Tables give the ionization energy of Cf as 606 kJ/mol. In the gas phase, Es has an ionization energy of 614 kJ/mol as a free atom.